Calculated properties

bismuth tantalate (BiTaO4) in C2/c / r²SCAN+rVV10 / density 9.64 g/cm³ / cohesive energy 6.16 eV/atom [lab value: BiTaO4 (phase not stated): density = 9.149 g/cm³ (from XRD lattice parameters)]
CSi3 in P3m1 / DFT-PBEsol (remark: without LO-TO splitting) / highest zone-center phonon 706 cm-1
Mg2PdIn2 in P4/mmm, wavelength: 633, thickness: 10 / r²SCAN, from the optical spectrum / plasma energy of the free electrons 6.68 eV
Mn3Ru3AlAs2 in P-62m / DFT-r2SCAN / largest atomic moment 3.86 μB / magnetisation 1.12 T / size of the spin polarisation at Fermi level 62 % / lead of parallel spins over the best other order 70 meV per magnetic atom
NaAsS2 in C2/c / DFT-r2SCAN / volume 22.6 Å³/atom [lab value: NaAsS2 (P21/c): volume = 23.00 Å³/atom (diffraction)]
Cu2MnBr6 in C2/m / r²SCAN+U+rVV10 / volume 24.2 Å³/atom
Na2RhTiO6 in R3 / DFT-r2SCAN / density 4.04 g/cm³ / energy above competing phases 89 meV/atom / cohesive energy 4.73 eV/atom
TiTa2C3 in P-3m1 / DFT-r2SCAN / density of states within about 0.2 eV of the Fermi level 0.295 states/eV per atom
Ba2P in R-3m, (10-11) surface, 15.6 Å film / MS2 / calculated band gap 0.00 eV
Rb2GeBr2Cl2 in I4/mmm / r²SCAN+rVV10 (remark: without LO-TO splitting) / highest zone-center phonon 206 cm-1
tetragonal strontium magnesium tungstate / r²SCAN+rVV10 / density 6.50 g/cm³ / energy above competing phases -58 meV/atom / cohesive energy 6.20 eV/atom
LiCaFeAs2 in P21/c / DFT-PBEsol / magnetic moment 0.00 μB/atom
RbMnFeS3 in C2/c / r²SCAN+rVV10 / formation energy -1.04 eV/atom
Hg3O(SO4) in C2 / DFT-r2SCAN / density 7.55 g/cm³ / energy above competing phases 75 meV/atom / cohesive energy 2.89 eV/atom
MgCu2-type BaRh2 / PET-OMat-S (machine-learned potential) / volume 21.0 Å³/atom
Cd2SbI in P-4m2 / r²SCAN+rVV10 / magnetic moment 0.00 μB/atom
Bi4CdSe7 in P-3m1 / vdW-DF3-opt2 / formation energy -0.41 eV/atom
magnesium cyanamide (MgCN2) in C2/m / DFT-PBEsol / volume 10.8 Å³/atom
FeNiP4 in P2_1 / DFT-r2SCAN / magnetic moment 0.00 μB/atom
cadmium iodide (CdI2) in Pnma / r²SCAN+rVV10 / volume 35.9 Å³/atom [lab value: CdI2 (P3m1): volume = 35.47 Å³/atom (diffraction)]
AgIrO2 in R-3m / r²SCAN+rVV10 / static dielectric constant 12.1
HfTaCN in P4/mmm / DFT (LDA) / density of states within about 0.2 eV of the Fermi level 0.307 states/eV per atom / mean Fermi velocity 9.197 10⁵ m/s
Ba2CaSi in P4/nmm / DFT-PBEsol / logarithmic mean energy of the phonons that couple 6.8 meV / product of λ and the phonons' mean square energy 23 meV²
Li4MgZn3As4 in P-43m / DFT-PBEsol (remark: doubtful) / mean electronic relative permittivity 11.36 / long-wavelength refractive index (mean over directions) 3.370